Calculations on Mn3PtS8 (R-3m) (at 600 K) with r2SCAN+rVV10 yield a lattice thermal conductivity of 11 W/(m K), an isotopically pure lattice thermal conductivity of 11 W/(m K), a lattice thermal conductivity in 100 nm grains of 6.8 W/(m K), a lattice thermal diffusivity of 5.3 mm²/s, an isochoric heat capacity of 2.12 MJ/(m³ K) and a heat capacity weighted anharmonic linewidth percent of frequency of 0.86.
Calculations on MgO$_8$P$_2$SrV (P$\bar{1}$, #2) (T/K = 300) with r2SCAN+U yield a lattice thermal conductivity of 2.6 W/(m K), an isotopically pure lattice thermal conductivity of 2.6 W/(m K), a lattice thermal conductivity in 100 nm grains of 2.0 W/(m K), a lattice thermal diffusivity of 1.1 mm²/s, an isochoric heat capacity of 2.31 MJ/(m³ K) and a heat capacity weighted anharmonic linewidth percent of frequency of 2.6.
Calculations on BiCrO$_6$Sb (P4$_2$nm, #102) (T/K = 300) with r2SCAN+U yield a lattice thermal conductivity of 8.7 W/(m K), an isotopically pure lattice thermal conductivity of 8.7 W/(m K), a lattice thermal conductivity in 100 nm grains of 5.2 W/(m K), a lattice thermal diffusivity of 3.3 mm²/s, an isochoric heat capacity of 2.63 MJ/(m³ K) and a heat capacity weighted anharmonic linewidth percent of frequency of 1.4.
Calculations on the barium magnesium silicide Ba$_3$MgSi$_2$ (Ibam, #72) (T/K = 600) with r²SCAN yield a lattice thermal conductivity (a) of 0.70 W/(m K), a lattice thermal conductivity (b) of 0.72 W/(m K) and a lattice thermal conductivity (c) of 0.85 W/(m K).
With r2SCAN+rVV10, we obtain for FH$_6$NaO$_6$Te (R3, #146) (T/K = 300) a lattice thermal conductivity (a) of 2.2 W/(m K), a lattice thermal conductivity (b) of 2.2 W/(m K) and a lattice thermal conductivity (c) of 2.8 W/(m K).
Calculations on the silver magnesium aluminum selenide AgMg$_2$AlSe$_4$ (I$\bar{4}$2m, #121) (T/K = 300) with r2SCAN+rVV10 yield a lattice thermal conductivity (a) of 2.6 W/(m K), a lattice thermal conductivity (b) of 2.6 W/(m K) and a lattice thermal conductivity (c) of 2.5 W/(m K).
Calculations on half-Heusler ScNiSb (F-43m) (at 300 K) with r²SCAN yield a lattice thermal conductivity of 14 W/(m K), an isotopically pure lattice thermal conductivity of 15 W/(m K), a lattice thermal conductivity in 100 nm grains of 8.7 W/(m K), a lattice thermal diffusivity of 7.0 mm²/s, an isochoric heat capacity of 2.07 MJ/(m³ K) and a heat capacity weighted anharmonic linewidth percent of frequency of 0.47. In the lab, it shows a thermal conductivity of 8.1 W/(m K) (295 K, measured total).
With r²SCAN, we obtain for B$_5$BaKO$_9$ (P2$_1$/c, #14) (T/K = 600) a lattice thermal conductivity of 1.2 W/(m K), an isotopically pure lattice thermal conductivity of 1.2 W/(m K), a lattice thermal conductivity in 100 nm grains of 1.1 W/(m K), a lattice thermal diffusivity of 0.45 mm²/s, an isochoric heat capacity of 2.66 MJ/(m³ K) and a heat capacity weighted anharmonic linewidth percent of frequency of 5.9.
Calculations on FeSn(BO3)2 (P-1) (at 300 K) with r2SCAN+U yield a lattice thermal conductivity (a) of 16 W/(m K), a lattice thermal conductivity (b) of 15 W/(m K) and a lattice thermal conductivity (c) of 11 W/(m K).
With r²SCAN, we obtain for Li$_2$CaGeO$_4$ (lithium calcium germanate) (I$\bar{4}$2m, #121) (T/K = 600) a lattice thermal conductivity of 3.7 W/(m K), an isotopically pure lattice thermal conductivity of 3.7 W/(m K), a lattice thermal conductivity in 100 nm grains of 3.3 W/(m K), a lattice thermal diffusivity of 1.0 mm²/s, an isochoric heat capacity of 3.51 MJ/(m³ K) and a heat capacity weighted anharmonic linewidth percent of frequency of 4.7.
Calculations on the copper magnesium oxide Cu$_2$MgO$_4$ (R3m, #160) (T/K = 600) with r²SCAN yield a lattice thermal conductivity of 5.8 W/(m K), an isotopically pure lattice thermal conductivity of 5.9 W/(m K), a lattice thermal conductivity in 100 nm grains of 4.3 W/(m K), a lattice thermal diffusivity of 1.5 mm²/s, an isochoric heat capacity of 3.83 MJ/(m³ K) and a heat capacity weighted anharmonic linewidth percent of frequency of 3.2.
Calculations on Sn2SeS3 (Cm) (at 600 K) with r2SCAN+rVV10 yield a lattice thermal conductivity (a) of 1.9 W/(m K), a lattice thermal conductivity (b) of 5.4 W/(m K) and a lattice thermal conductivity (c) of 5.5 W/(m K).
With r2SCAN+rVV10, we obtain for monoclinic arsenic selenide (P2$_1$/c, #14) (T/K = 300) a lattice thermal conductivity (a) of 1.8 W/(m K), a lattice thermal conductivity (b) of 0.69 W/(m K) and a lattice thermal conductivity (c) of 3.2 W/(m K). As measured, As2Se3 (amorphous) has a thermal conductivity of 0.205 W/(m K). As measured, As2Se3 (phase not stated) has a thermal conductivity of 1.4 W/(m K) (polycrystal, 300 K, approximate value).
With r2SCAN+U, we obtain for the calcium nickel palladium oxide Ca$_3$Ni$_3$PdO$_8$ (R$\bar{3}$m, #166) (T/K = 600) a lattice thermal conductivity (a) of 4.5 W/(m K), a lattice thermal conductivity (b) of 4.5 W/(m K) and a lattice thermal conductivity (c) of 4.8 W/(m K).
Calculations on ClHILa (P6$_3$mc, #186) (T/K = 300) with r2SCAN+rVV10 yield a lattice thermal conductivity (a) of 7.9 W/(m K), a lattice thermal conductivity (b) of 7.9 W/(m K) and a lattice thermal conductivity (c) of 1.1 W/(m K).
Calculations on the Co-Ga compound CoGa$_3$ (P4$_2$/mnm, #136) (T/K = 600) with r²SCAN (remark: metallic, and in good metals electrons carry most of the heat; by r2SCAN, their part is 10 W/(m K) at 300 K; the lattice part leaves out scattering by electrons, so may be too high) yield a lattice thermal conductivity (a) of 1.3 W/(m K), a lattice thermal conductivity (b) of 1.3 W/(m K) and a lattice thermal conductivity (c) of 0.87 W/(m K).
Calculations on GaNO$_2$Zn$_2$ (Cmc2$_1$, #36) (T/K = 300) with r²SCAN yield a lattice thermal conductivity (a) of 33 W/(m K), a lattice thermal conductivity (b) of 37 W/(m K) and a lattice thermal conductivity (c) of 40 W/(m K).
With r2SCAN+U, we obtain for MgMnO$_6$Sb (P$\bar{3}$1c, #163) (T/K = 600) (remark: metallic, and in good metals electrons carry most of the heat; the lattice part leaves out scattering by electrons, so may be too high) a lattice thermal conductivity (a) of 3.0 W/(m K), a lattice thermal conductivity (b) of 3.0 W/(m K) and a lattice thermal conductivity (c) of 2.0 W/(m K).
With r²SCAN, we obtain for the yttrium magnesium chromium sulfide YMg$_2$Cr$_3$S$_8$ (R$\bar{3}$m, #166) (T/K = 300) a lattice thermal conductivity (a) of 11 W/(m K), a lattice thermal conductivity (b) of 11 W/(m K) and a lattice thermal conductivity (c) of 12 W/(m K).
Calculations on Bi$_2$O$_{16}$Te$_2$W$_3$ (C2/c, #15) (T/K = 600) with r²SCAN yield a lattice thermal conductivity of 1.0 W/(m K), an isotopically pure lattice thermal conductivity of 1.0 W/(m K), a lattice thermal conductivity in 100 nm grains of 1.0 W/(m K), a lattice thermal diffusivity of 0.38 mm²/s, an isochoric heat capacity of 2.74 MJ/(m³ K) and a heat capacity weighted anharmonic linewidth percent of frequency of 6.8.
With r2SCAN+U, we obtain for Co$_3$O$_{12}$P$_3$Sr (Imma, #74) (T/K = 600) a lattice thermal conductivity of 2.3 W/(m K), an isotopically pure lattice thermal conductivity of 2.3 W/(m K), a lattice thermal conductivity in 100 nm grains of 1.9 W/(m K), a lattice thermal diffusivity of 0.75 mm²/s, an isochoric heat capacity of 3.07 MJ/(m³ K) and a heat capacity weighted anharmonic linewidth percent of frequency of 3.5.
With r2SCAN+rVV10, we obtain for the barium magnesium antimonide BaMg$_2$Sb$_2$ (P$\bar{3}$m1, #164) (T/K = 300) a lattice thermal conductivity of 7.5 W/(m K), an isotopically pure lattice thermal conductivity of 7.6 W/(m K), a lattice thermal conductivity in 100 nm grains of 4.7 W/(m K), a lattice thermal diffusivity of 6.1 mm²/s, an isochoric heat capacity of 1.23 MJ/(m³ K) and a heat capacity weighted anharmonic linewidth percent of frequency of 0.79.
Calculations on the lithium calcium aluminum nitride LiCaAlN$_2$ (P2$_1$/c, #14) (T/K = 600) with r²SCAN yield a lattice thermal conductivity of 4.8 W/(m K), an isotopically pure lattice thermal conductivity of 4.9 W/(m K), a lattice thermal conductivity in 100 nm grains of 3.8 W/(m K), a lattice thermal diffusivity of 1.5 mm²/s, an isochoric heat capacity of 3.31 MJ/(m³ K) and a heat capacity weighted anharmonic linewidth percent of frequency of 3.1.
Calculations on ScSe2 (C2/m) (at 300 K) with r²SCAN yield a lattice thermal conductivity (a) of 2.8 W/(m K), a lattice thermal conductivity (b) of 7.6 W/(m K) and a lattice thermal conductivity (c) of 6.7 W/(m K).
With r²SCAN, we obtain for the bismuth indium molybdenum oxide Bi$_3$InMo$_2$O$_{12}$ (C2/c, #15) (T/K = 600) a lattice thermal conductivity of 1.1 W/(m K), an isotopically pure lattice thermal conductivity of 1.1 W/(m K), a lattice thermal conductivity in 100 nm grains of 1.0 W/(m K), a lattice thermal diffusivity of 0.39 mm²/s, an isochoric heat capacity of 2.69 MJ/(m³ K) and a heat capacity weighted anharmonic linewidth percent of frequency of 7.2.
Calculations on ZnAlCrS4 (Imma) (at 600 K) with r²SCAN yield a lattice thermal conductivity of 7.4 W/(m K), an isotopically pure lattice thermal conductivity of 7.5 W/(m K), a lattice thermal conductivity in 100 nm grains of 4.2 W/(m K), a lattice thermal diffusivity of 3.3 mm²/s, an isochoric heat capacity of 2.23 MJ/(m³ K) and a heat capacity weighted anharmonic linewidth percent of frequency of 2.0.
Calculations on LiCaSb (Pnma) (at 300 K) with r²SCAN yield a lattice thermal conductivity of 3.8 W/(m K), an isotopically pure lattice thermal conductivity of 3.8 W/(m K), a lattice thermal conductivity in 100 nm grains of 2.6 W/(m K), a lattice thermal diffusivity of 2.4 mm²/s, an isochoric heat capacity of 1.55 MJ/(m³ K) and a heat capacity weighted anharmonic linewidth percent of frequency of 1.7.
With r²SCAN, we obtain for SrY$_2$O$_4$ (strontium yttrium oxide) (Cmcm, #63) (T/K = 600) a lattice thermal conductivity (a) of 5.4 W/(m K), a lattice thermal conductivity (b) of 3.6 W/(m K) and a lattice thermal conductivity (c) of 3.0 W/(m K).
With r2SCAN+U, we obtain for BCrO$_4$Sn (Pnma, #62) (T/K = 300) a lattice thermal conductivity of 9.7 W/(m K), an isotopically pure lattice thermal conductivity of 9.9 W/(m K), a lattice thermal conductivity in 100 nm grains of 4.6 W/(m K), a lattice thermal diffusivity of 4.2 mm²/s, an isochoric heat capacity of 2.30 MJ/(m³ K) and a heat capacity weighted anharmonic linewidth percent of frequency of 1.2.
Calculations on Ba6TeSe2S3 (C2/m) (at 300 K) with r2SCAN+rVV10 yield a lattice thermal conductivity of 3.4 W/(m K), an isotopically pure lattice thermal conductivity of 3.4 W/(m K), a lattice thermal conductivity in 100 nm grains of 2.1 W/(m K), a lattice thermal diffusivity of 3.0 mm²/s, an isochoric heat capacity of 1.14 MJ/(m³ K) and a heat capacity weighted anharmonic linewidth percent of frequency of 1.9.
Calculations on the potassium cadmium gold sulfide K$_2$CdAu$_4$S$_4$ (Ibam, #72) (T/K = 300) with r²SCAN yield a lattice thermal conductivity (a) of 0.53 W/(m K), a lattice thermal conductivity (b) of 0.48 W/(m K) and a lattice thermal conductivity (c) of 0.33 W/(m K).
Calculations on CuZn2F8 (C2/m) (at 300 K) with r²SCAN (remark: metallic, and in good metals electrons carry most of the heat; the lattice part leaves out scattering by electrons, so may be too high) yield a lattice thermal conductivity (a) of 2.5 W/(m K), a lattice thermal conductivity (b) of 3.7 W/(m K) and a lattice thermal conductivity (c) of 1.7 W/(m K).